First-principles data

1. tetragonal H₂O (space group P4₂nm, no. 102): r2SCAN+rVV10 net moment 0.0 μB/atom
2. rhombohedral InScN₂ (space group R3m, no. 160), at a pressure of 2.5 GPa: vdW-DF-cx hole mass (harmonic mean over directions) 0.912 m_e
3. paraguanajuatite (Bi₂Se₃), sheet, 1 layer thick: MACE-MPA-0+D3(BJ) (machine-learned potential) cleavage energy 0.4 J/m2
4. trigonal Pb₅In₂Zr₂C (space group P3̄m1, no. 164): r²SCAN volume 25 Å³/atom
5. K2Cr3F9 (space group Cm): r2SCAN+U density 3.37 g/cm³
6. arsenopyrite-type FeAsTe: r²SCAN energy of formation -0.1 eV/atom
7. monoclinic KP₈ (space group P2/c, no. 13): r2SCAN+rVV10 energy of formation -0.2 eV/atom
8. monoclinic Co₂Fe₂CrB₅ (space group P2₁/m, no. 11): r²SCAN (remark: the magnetic order is undecided) net moment 0.0 μB/atom
9. rock-salt ZrN (space group Fm-3m), -3% biaxial strain in the (001) plane: r²SCAN density of states within about 0.2 eV of the Fermi level 0.308 states/eV per atom, mean Fermi velocity 10.63 10⁵ m/s, Drude plasma energy (mean over directions) 9.248 eV, Drude plasma energy (in the basal plane) 9.417 eV, Drude plasma energy (along c) 8.900 eV, resistivity times mean free path, ρλ (mean over directions) 6.457 10⁻¹⁶ Ω m²; vs measured: ZrN (Fm-3m): plasma energy 7.35 eV (film, 295 K, Drude-Lorentz fit to published optical spectra), plasma energy 7.66 eV (film, 295 K, Drude-Lorentz fit to published optical spectra)
10. B2 ZrRu (space group Pm-3m), at 8 GPa: r²SCAN phonon-limited resistivity at 300 K 6 μΩ cm
11. tetragonal Al₂CuTi (space group P4/mmm, no. 123): PBEsol bulk modulus 126 GPa
12. monoclinic SnTiBa₄O₈ (space group C2/m, no. 12): SevenNet-0 (machine-learned potential) lowest optical phonon at the zone centre (negative if imaginary) -224.8 cm⁻¹
13. Si, doped with 10^19.15 cm⁻³ B, grown at 1200 °C: r2SCAN log10 of the holes per cm³ 19.15, acceptor level 0.0274 eV, log10 of the solubility per cm³ 20.15, supersaturation -0.381 eV
14. orthorhombic HgSrSe₂ (space group Pmc2₁, no. 26): r2SCAN+rVV10 net moment 0.0 μB/atom
15. hexagonal SnZnBa (space group P6₃/mmc, no. 194): r²SCAN net moment 0.0 μB/atom
16. antifluorite K₂S, at a pressure of 3 GPa: PBEsol calculated band gap 2.6 eV
17. Th2ICl7 (space group C2): r2SCAN+rVV10 volume 31 Å³/atom
18. monoclinic OsUAgO₆ (space group P2₁, no. 4): r²SCAN energy of formation -1.9 eV/atom
19. tetragonal Sb₂SiO₅ (space group P4̄2₁m, no. 113): PBE density 2.84 g/cm³, energy above competing phases 64 meV/atom, cohesive energy 4.98 eV/atom
20. rhombohedral Sc₄Sr₃O₉ (space group R3, no. 146): PBE density 4.36 g/cm³, energy above competing phases 28 meV/atom, cohesive energy 6.32 eV/atom
21. hexagonal InAuBa (space group P6̄2m, no. 189): PBE net moment 0.0 μB/atom
22. InTa2S4 (space group R-3m): r2SCAN+rVV10 spin polarisation of the current, negative for the minority spin 0.0 %, root-mean-square Fermi velocity 4.28 10⁵ m/s, lowest plasma frequency of any direction 0.74 eV, resistivity times mean free path 19.9 10⁻¹⁶ Ω m², resistivity times mean free path, along the best axis 13.6 10⁻¹⁶ Ω m², resistivity times mean free path, along the worst axis 312.4 10⁻¹⁶ Ω m²
23. rhombohedral GaInN₂ (space group R3m, no. 160), ε_[0001] = +3%, uniaxial: PBEsol bulk modulus 142 GPa
24. trigonal CuZrLiP₂ (space group P3m1, no. 156): PBE net moment 0.0 μB/atom